{"formula": "rock-salt CsH", "xc": "PET-OMat-S (machine-learned potential)", "mean atomic volume [Å³/atom]": 33.5, "experiment": "volume 32.40 Å³/atom (diffraction)"}
{"formula": "K3B6O10Cl", "sg": "R3m", "xc": "DFT-r2SCAN", "mean atomic volume [Å³/atom]": 13.0, "experiment": "volume 12.91 Å³/atom (293 K, diffraction)"}
{"formula": "PtGeAs", "sg": "Pbca", "xc": "r2SCAN+rVV10", "mean atomic volume [Å³/atom]": 17.8}
{"formula": "CsNaCd2Te3", "sg": "P2221", "xc": "r2SCAN+rVV10", "mean atomic volume [Å³/atom]": 35.2}
{"formula": "La3NiBi4Te2", "sg": "P4/nmm", "xc": "DFT-r2SCAN", "mean atomic volume [Å³/atom]": 30.5}
{"formula": "cubic TaC", "case": "under an applied pressure of 10 GPa", "xc": "PET-OMAD-S (machine-learned potential)", "mean atomic volume [Å³/atom]": 10.6, "experiment": "TaC (Fm-3m) at ambient pressure: volume 11.04 Å³/atom (diffraction)"}
{"formula": "TlF", "sg": "Pbcm", "xc": "r2SCAN+rVV10", "mean atomic volume [Å³/atom]": 20.4, "experiment": "volume 21.68 Å³/atom (diffraction)"}
{"formula": "MgAl2O4 spinel", "sg": "Fd-3m", "xc": "DFT-r2SCAN", "mean atomic volume [Å³/atom]": 9.5, "experiment": "volume 9.87 Å³/atom (diffraction)"}
{"formula": "BP", "sg": "P-6m2", "xc": "DFT-r2SCAN", "mean atomic volume [Å³/atom]": 10.4, "experiment": "BP (F-43m): volume 11.77 Å³/atom (diffraction)"}
{"formula": "TaIrCo2", "sg": "P4/mmm", "xc": "DFT-PBEsol", "mean atomic volume [Å³/atom]": 12.7}
{"formula": "CoMnN2", "sg": "R3m", "xc": "DFT-r2SCAN", "mean atomic volume [Å³/atom]": 10.2}
{"formula": "CaAgVO4", "sg": "Cmcm", "xc": "r2SCAN+rVV10", "mean atomic volume [Å³/atom]": 13.7, "experiment": "CaAgVO4 (Pnma): volume 13.83 Å³/atom (diffraction)"}
{"formula": "NaLi2Sm2Tl4", "sg": "I4/mmm", "xc": "DFT-r2SCAN", "mean atomic volume [Å³/atom]": 24.8}
{"formula": "TaMo", "sg": "P4/nmm", "xc": "DFT-PBEsol", "mean atomic volume [Å³/atom]": 16.4}
{"formula": "K2LiScSb2", "sg": "Ibam", "xc": "DFT-r2SCAN", "mean atomic volume [Å³/atom]": 32.6}
{"formula": "hexagonal ZnSe", "xc": "DFT-PBE", "mean atomic volume [Å³/atom]": 23.6, "experiment": "volume 22.39 Å³/atom (diffraction)"}
{"formula": "matlockite-type CaBrF", "xc": "rev-vdW-DF2", "mean atomic volume [Å³/atom]": 20.0}
{"formula": "CsSr2H5", "sg": "I4/mcm", "xc": "DFT-r2SCAN", "mean atomic volume [Å³/atom]": 21.2}
{"formula": "K2VO(P2O7)", "sg": "P4bm", "xc": "r2SCAN+U", "mean atomic volume [Å³/atom]": 14.3, "experiment": "volume 14.28 Å³/atom (diffraction)"}
{"formula": "hexagonal GaN", "case": "under an applied pressure of 9 GPa", "xc": "AM05", "mean atomic volume [Å³/atom]": 10.8, "experiment": "GaN (P63mc) at ambient pressure: volume 11.52 Å³/atom (diffraction)"}
{"formula": "Rb2TiBr6", "sg": "Fm-3m", "xc": "DFT-PBE", "mean atomic volume [Å³/atom]": 35.0}
{"formula": "Li2MgTiO4", "sg": "P2_1/c", "xc": "DFT-r2SCAN", "mean atomic volume [Å³/atom]": 11.5}
{"formula": "TlOCl", "sg": "R-3m", "xc": "optB86b-vdW", "mean atomic volume [Å³/atom]": 19.2}
{"formula": "Li2ClBr", "sg": "Pmc2_1", "xc": "PET-OMat-S (machine-learned potential)", "mean atomic volume [Å³/atom]": 23.2}